First-principles data

compound	symmetry	measured	functional	result
BaMgAs	I4/mmm	-	r2SCAN meta-GGA	ρ 4.63 g/cm³; energy above the convex hull of competing phases 109 meV per atom; total DOS at the Fermi energy 0.12 per eV per atom
K4PbO3	P21	-	r2SCAN meta-GGA	ρ 3.97 g/cm³; energy above the convex hull of competing phases 30 meV per atom; cohesive energy 3.18 eV atom⁻¹
BaLa2GeF4	R-3m	-	r2SCAN+rVV10	ρ 5.54 g/cm³; energy above the convex hull of competing phases 75 meV per atom; cohesive energy 5.61 eV atom⁻¹
MgTeO3	P1	-	r2SCAN+rVV10	ρ 4.38 g/cm³; cohesive energy 4.45 eV atom⁻¹
TlHgCl3	Pnma	-	r2SCAN+rVV10	ρ 6.33 g/cm³; energy above the convex hull of competing phases -15 meV per atom; cohesive energy 2.43 eV atom⁻¹
HfVF8	Cmmm	-	r2SCAN+rVV10	ρ 5.19 g/cm³; energy above the convex hull of competing phases 75 meV per atom; cohesive energy 5.42 eV atom⁻¹
M'-ErTaO4	-	-	r2SCAN meta-GGA	ρ 9.50 g/cm³; energy above the convex hull of competing phases -65 meV per atom
quaternary Heusler VMnCoAl	-	-	DFT (PBE)	ρ 6.76 g/cm³; energy above the convex hull of competing phases 51 meV per atom; cohesive energy 4.82 eV atom⁻¹; total DOS at the Fermi energy 0.06 per eV per atom
K3Ca2MnBi3	P4/nmm	-	r2SCAN meta-GGA	ρ 4.32 g/cm³; energy above the convex hull of competing phases 32 meV per atom; cohesive energy 2.56 eV atom⁻¹
CsBi	P4/mmm	-	DFT (PBEsol)	ρ 7.467 g/cm³; mean NN distance 3.528 Å; a 3.528 Å; unit cell dimension c 6.107 Å; mean bond length between the Cs site and its 12 nearest neighbours 3.805 Å
Tl2PtI5Cl	P21	-	r2SCAN+rVV10	ρ 6.86 g/cm³; energy above the convex hull of competing phases 9 meV per atom; cohesive energy 2.70 eV atom⁻¹
Mo3Ag	Pm-3n	-	DFT (PBEsol)	ρ 10.61 g/cm³; mean NN distance 2.566 Å; a 4.985 Å; mean bond length between the Ag site and its 12 nearest neighbours 2.786 Å
Li2MgTiO4	Imm2	-	r2SCAN+U	ρ 3.50 g/cm³
PbBi2O6	P-31m	-	r2SCAN meta-GGA	ρ 8.30 g/cm³; energy above the convex hull of competing phases 69 meV per atom; cohesive energy 3.70 eV atom⁻¹
L21 HfNi2Ga	-	a = 6.045 Å (diffraction)	DFT (PBEsol)	ρ 11.28 g/cm³; mean NN distance 2.596 Å; a 5.994 Å; mean bond length between the Hf site and its 8 nearest neighbours 2.596 Å
CaCe2Os3Si3	P4/nmm	-	r2SCAN meta-GGA	ρ 8.81 g/cm³; energy above the convex hull of competing phases 27 meV per atom; cohesive energy 6.02 eV atom⁻¹; total DOS at the Fermi energy 0.77 per eV per atom